PtSnBr6 (P1, #1) / HSE06 / computed VBM–CBM gap: 1.5 eV
stannic fluoride (SnF4) (I4/mmm, #139) / the Bethe-Salpeter equation (on r2SCAN's bands) / S_1 exciton binding energy (BSE): 1.350 eV / energy offset ΔE of the lowest optically bright exciton from the lowest singlet state: 0.000 meV / total oscillator strength per unit volume of the lowest-energy bright exciton: 1.66 per nm³ / exciton singlet–triplet splitting: 271.9 meV
MgBe2N2 (P-3m1, #164), pressurized to 4.5 GPa / PBEsol / volume: 7 Å3/atom [experiment: MgBe2N2 (P-3m1) at ambient pressure: volume 7.70 Å³/atom (diffraction)]
TiReAl (I4mm) / PBEsol / computed VBM–CBM gap: 0.0 eV
NaLi2As (P-3m1) / r2SCAN+rVV10 / mass density: 2.51 g/cc / energy above the lowest-energy combination of other phases: 8 meV/atom / cohesive energy (E_coh): 2.58 eV per atom
iron tetrapolyvanadate (Fe2V4O13) (P21/c, #14) / r2SCAN+U / largest atom-resolved magnetic moment: 4.00 μB / magnetization: 0.00 T / magnetic energy difference ΔE = E_other − E_FM (lowest-energy other order): -6 meV per magnetic atom
EuOCl (R-3m) / PBEsol / non-f band gap (PBEsol, valence from the Hubbard-I limit): 4.1 eV
Al3NPAs (11-20) surface (P3m1, #156), t_film = 7.3 Å / HSEsol / surface ionization potential: 5.8 eV